{"formula": "wurtzite copper monoiodide (CuI)", "xc": "PET-OMAD-S (machine-learned potential)", "lowest zone-center optical phonon frequency (negative if imaginary) [cm⁻¹]": 38.85, "mean coefficient of linear thermal expansion at T = 300 K [10⁻⁶/K]": 13.23, "in-plane (⊥ c) coefficient of linear thermal expansion at 300 K [10⁻⁶/K]": 15.34, "c-axis coefficient of thermal expansion (CTE) at 300 K [10⁻⁶/K]": 9.000, "Grüneisen parameter at 300 K": 1.260, "C_p(300 K) [J/(mol K)]": 49.30, "lab value": "CuI (F-43m): linear thermal expansion coefficient = 19.2 10⁻⁶/K, heat capacity = 54.06 J/(mol K) (powder, 298.15 K, low-temperature data of King et al.)"}
{"formula": "Lu", "sg": "P63/mmc", "xc": "PET-OMAD-S (machine-learned potential)", "lowest zone-center optical phonon frequency (negative if imaginary) [cm⁻¹]": 65.85, "mean coefficient of linear thermal expansion at T = 300 K [10⁻⁶/K]": 9.963, "in-plane (⊥ c) coefficient of linear thermal expansion at 300 K [10⁻⁶/K]": 8.377, "c-axis coefficient of thermal expansion (CTE) at 300 K [10⁻⁶/K]": 13.14, "Grüneisen parameter at 300 K": 0.941, "C_p(300 K) [J/(mol K)]": 24.80, "lab value": "linear thermal expansion coefficient = 9.9 10⁻⁶/K (hexagonal), linear thermal expansion coefficient = 4.8 10⁻⁶/K (in the basal plane, 295 K, CRC Handbook rare-earth table), linear thermal expansion coefficient = 20 10⁻⁶/K (along c, 293 K), Grüneisen parameter = 1.15 (hcp), heat capacity = 6.46 cal/(mol K) (hcp)"}
{"formula": "calcium imide (CaNH)", "sg": "R3m", "xc": "PBEsol, harmonic, at constant volume", "isochoric heat capacity at T = 298 K from harmonic lattice dynamics (DFT-PBEsol) [J/(mol K)]": 48.6}
{"formula": "TbNbO4", "sg": "C2/c", "xc": "PBEsol, quasi-harmonic to first order, at constant pressure, with the electrons' part, if any", "isobaric heat capacity C_p at 300 K (PBEsol) [J/(mol K)]": 116.4}
{"formula": "B1 common salt (NaCl)", "xc": "PET-OMAD-S (machine-learned potential)", "mean coefficient of linear thermal expansion at T = 300 K [10⁻⁶/K]": 37.05, "Grüneisen parameter at 300 K": 1.549, "C_p(300 K) [J/(mol K)]": 50.36, "entropy at 298.15 K [J/(mol K)]": 72.48, "lab value": "linear thermal expansion coefficient = 41 10⁻⁶/K, Grüneisen parameter = 1.62 (298.15 K, thermodynamic), heat capacity = 51.4 J/(mol K) (granulated salt), standard entropy = 72.5 J/(mol K) (halite, 298 K)"}
{"formula": "HfNi2Ga", "sg": "Fm-3m", "xc": "PBEsol", "lowest zone-center optical phonon frequency (negative if imaginary) [cm⁻¹]": 118.8, "mean coefficient of linear thermal expansion at T = 300 K [10⁻⁶/K]": 11.88, "Grüneisen parameter at 300 K": 2.134, "C_p(300 K) [J/(mol K)]": 99.48, "entropy at 298.15 K [J/(mol K)]": 146.80}
{"formula": "LiIrIn2", "sg": "Fm-3m", "xc": "PET-OMAD-S (machine-learned potential)", "lowest zone-center optical phonon frequency (negative if imaginary) [cm⁻¹]": 125.3, "mean coefficient of linear thermal expansion at T = 300 K [10⁻⁶/K]": 13.82, "Grüneisen parameter at 300 K": 1.965, "C_p(300 K) [J/(mol K)]": 95.72, "entropy at 298.15 K [J/(mol K)]": 145.16}
{"formula": "La4Si3", "sg": "I-43d", "xc": "r2SCAN, quasi-harmonic to first order, at constant pressure, with the electrons' part, if any", "C_p(300 K) from r2SCAN [J/(mol K)]": 169.4}
{"formula": "LaRuSi3", "sg": "I4mm", "xc": "PBEsol, harmonic, at constant volume", "isochoric heat capacity at T = 298 K from harmonic lattice dynamics (DFT-PBEsol) [J/(mol K)]": 112.0}
{"formula": "Cu4VSCl6", "sg": "F-43m", "xc": "PET-OMat, quasi-harmonic to first order, at constant pressure, on a structure that the potential relaxed and DFT didn't", "molar heat capacity C_p at 300 K using a machine-learning force field [J/(mol K)]": 283}
{"formula": "Y2AlSi2", "sg": "Immm", "xc": "PBEsol, quasi-harmonic to first order, at constant pressure, with the electrons' part, if any", "isobaric heat capacity C_p at 300 K (PBEsol) [J/(mol K)]": 116.5}
{"formula": "KCd4P3", "sg": "P4/mmm", "xc": "PET-MAD, harmonic (on a structure that the potential relaxed and DFT didn't)", "upper-to-lower edge frequency ratio of the lowest phonon band gap (machine-learning potential, 1 if no gap)": 1, "MLIP zero-point energy E_ZPE [meV atom⁻¹]": 24.8, "harmonic lattice entropy at 298 K from ML force field phonons [J/(mol K)]": 336.8, "MLIP harmonic C_V(298 K) [J/(mol K)]": 190.4}
{"formula": "strontiofluorite (strontium difluoride) (SrF2)", "xc": "PBEsol", "lowest zone-center optical phonon frequency (negative if imaginary) [cm⁻¹]": 216.5, "mean coefficient of linear thermal expansion at T = 300 K [10⁻⁶/K]": 17.90, "Grüneisen parameter at 300 K": 1.684, "C_p(300 K) [J/(mol K)]": 69.81, "entropy at 298.15 K [J/(mol K)]": 82.08, "lab value": "linear thermal expansion coefficient = 19 10⁻⁶/K (300 K), Grüneisen parameter = 1.62 (CaF2 structure, thermodynamic), heat capacity = 69.99 J/(mol K) (298.15 K, evaluated compilation), standard entropy = 82.1 J/(mol K) (298 K)"}
{"formula": "Heusler YCu2In", "sg": "Fm-3m", "xc": "PET-OMAD-S (machine-learned potential)", "lowest zone-center optical phonon frequency (negative if imaginary) [cm⁻¹]": 107.8, "mean coefficient of linear thermal expansion at T = 300 K [10⁻⁶/K]": 17.38, "Grüneisen parameter at 300 K": 2.054, "C_p(300 K) [J/(mol K)]": 99.68, "entropy at 298.15 K [J/(mol K)]": 161.00}
{"formula": "AgCuAl2", "sg": "P-6m2", "xc": "PBEsol", "lowest zone-center optical phonon frequency (negative if imaginary) [cm⁻¹]": 72.63, "mean coefficient of linear thermal expansion at T = 300 K [10⁻⁶/K]": 18.07, "in-plane (⊥ c) coefficient of linear thermal expansion at 300 K [10⁻⁶/K]": 22.27, "c-axis coefficient of thermal expansion (CTE) at 300 K [10⁻⁶/K]": 9.672, "Grüneisen parameter at 300 K": 2.338, "C_p(300 K) [J/(mol K)]": 97.20}
{"formula": "In3GaSb4", "sg": "P-43m", "xc": "PBEsol", "mean coefficient of linear thermal expansion at T = 300 K [10⁻⁶/K]": 5.710, "Grüneisen parameter at 300 K": 0.632, "C_p(300 K) [J/(mol K)]": 193.44, "entropy at 298.15 K [J/(mol K)]": 344.72}